In the gas phase, germanium has a first ionization energy of 7.90 eV as a free atom.

The first ionization energy of technetium is 7.12 eV.

The first ionization energy of mercury is 10.44 eV.

In the gas phase, iodine has a first ionization energy of 10.45 eV as a free atom.

The element silver has a first ionization energy of 7.58 eV.

Lutetium's first ionization energy is 5.43 eV.

Promethium has a first ionization energy of 5.58 eV.

For dysprosium, the first ionization energy is 5.94 eV.

For rhenium, the first ionization energy is 7.83 eV.

For indium, the first ionization energy is 5.79 eV.